Calculated properties

Calculations on orthorhombic BiPSr$_3$ in Pnma, orthorhombic with r2SCAN+rVV10 yield a formation enthalpy of -1.22 eV atom⁻¹.
Calculations on LaScCo10 in Pmmm with DFT-r2SCAN yield a formation enthalpy of -0.03 eV atom⁻¹.
With DFT-PBEsol, we obtain for NdCuO3 in Pm-3m a formation enthalpy of -1.97 eV atom⁻¹.
With DFT-HSE06, we obtain for tetragonal Co$_8$Pt in I4/mmm, tetragonal a formation enthalpy of -0.24 eV atom⁻¹.
Calculations on monoclinic LiO$_8$Se$_2$Tl in C2/m, monoclinic with DFT-r2SCAN yield a formation enthalpy of -0.94 eV atom⁻¹.
With PET-MAD-S 1.6 (machine-learned potential), we obtain for tetragonal AuSiSr in I$\bar{4}$m2, tetragonal a formation enthalpy of -0.69 eV atom⁻¹.
When Ba2O4Si (Pnma) is measured, the formation enthalpy is -3.3874 eV/atom (298 K). Calculations on orthorhombic Ba$_2$O$_4$Si in Pnma, orthorhombic with revPBE yield a formation enthalpy of -2.83 eV atom⁻¹.
With r2SCAN+rVV10, we obtain for orthorhombic Lu$_2$PbSe$_4$ in Pnma, orthorhombic a formation enthalpy of -1.68 eV atom⁻¹.
With DFT-r2SCAN, we obtain for tetragonal NbPd$_{14}$V in P4/mmm, tetragonal a formation enthalpy of -0.23 eV atom⁻¹.
With DFT-r2SCAN, we obtain for monoclinic B$_2$Pt$_3$Rh in C2/m, monoclinic a formation enthalpy of -0.30 eV atom⁻¹.
With PET-MAD-S 1.6 (machine-learned potential), we obtain for ScPt2Cu in I4/mmm a formation enthalpy of -0.91 eV atom⁻¹.
With r2SCAN+U, we obtain for monoclinic Ag$_2$CuF$_6$Mg in P2$_1$/c, monoclinic a formation enthalpy of -2.19 eV atom⁻¹.
With DFT-HSE06, we obtain for tetragonal Bi$_2$SiTi$_4$ in I4/mcm, tetragonal (remark: doubtful: it includes the strain energy of another functional's geometry) a formation enthalpy of -0.51 eV atom⁻¹.
With WC, we obtain for cubic AuCu$_4$Lu in F$\bar{4}$3m, cubic (remark: doubtful: it includes the strain energy of another functional's geometry) a formation enthalpy of -0.36 eV atom⁻¹.
Calculations on monoclinic Cl$_4$Ge$_2$H$_2$ in P2$_1$/c, monoclinic with DFT-r2SCAN (remark: doubtful: it includes the strain energy of another functional's geometry) yield a formation enthalpy of -0.65 eV atom⁻¹.
With PET-MAD-S 1.6 (machine-learned potential), we obtain for Ge6SSe3Te2 in P3m1 a formation enthalpy of -0.11 eV atom⁻¹.
Calculations on orthorhombic In$_3$Zr$_5$ in Fmmm, orthorhombic with DFT-HSE06 (remark: doubtful: it includes the strain energy of another functional's geometry) yield a formation enthalpy of -0.28 eV atom⁻¹.
With DFT-r2SCAN, we obtain for cubic Ga$_5$Ni$_8$Zn$_{36}$ in P$\bar{4}$3m, cubic a formation enthalpy of -0.16 eV atom⁻¹.
With DFT-PBEsol, we obtain for ordered CuAlTeSe0.5S0.5 in P1, triclinic a formation enthalpy of -0.48 eV atom⁻¹.
Calculations on CaLaIrGa in Amm2 with r2SCAN+SOC yield a formation enthalpy of -0.65 eV atom⁻¹.
Calculations on CrFeRh4Ga2 in P4/mmm with DFT-r2SCAN yield a formation enthalpy of -0.53 eV atom⁻¹.
Calculations on monoclinic Cl$_5$Na in Cm, monoclinic with r2SCAN+rVV10 yield a formation enthalpy of -0.78 eV atom⁻¹.
Calculations on tetragonal AlCuNb$_4$ in I422, tetragonal with DFT-HSE06 yield a formation enthalpy of -0.04 eV atom⁻¹.
Calculations on rhombohedral Au$_3$In$_7$La in R$\bar{3}$c, rhombohedral with DFT-r2SCAN yield a formation enthalpy of -0.44 eV atom⁻¹.
Calculations on rhombohedral In$_5$N$_4$Sb in R3m, rhombohedral with DFT-r2SCAN yield a formation enthalpy of 0.02 eV atom⁻¹.
Experimentally, Mo2N (I41/amd) has a formation enthalpy of -81.89 kJ/mol (powder, 298 K, combustion calorimetry). Calculations on Mo2N in I41/amd with BLYP yield a formation enthalpy of -0.18 eV atom⁻¹.
With r2SCAN+rVV10, we obtain for monoclinic GeORb$_2$SeTe in C2/m, monoclinic a formation enthalpy of -1.23 eV atom⁻¹.
With DFT-r2SCAN, we obtain for monoclinic CsGdO$_{12}$P$_4$ in P2$_1$/c, monoclinic a formation enthalpy of -2.66 eV atom⁻¹.
With DFT-r2SCAN, we obtain for Yb5Ru2O12 in C2/m a formation enthalpy of -2.72 eV atom⁻¹.
Calculations on SrAu6Bi2 in Immm with DFT-r2SCAN yield a formation enthalpy of -0.22 eV atom⁻¹.
With DFT-r2SCAN, we obtain for HfTiAs in I4/mmm (1 + 1 superlattice) a formation enthalpy of -0.71 eV atom⁻¹.
Calculations on MgZn2O3 in Immm with DFT-r2SCAN yield a formation enthalpy of -2.01 eV atom⁻¹.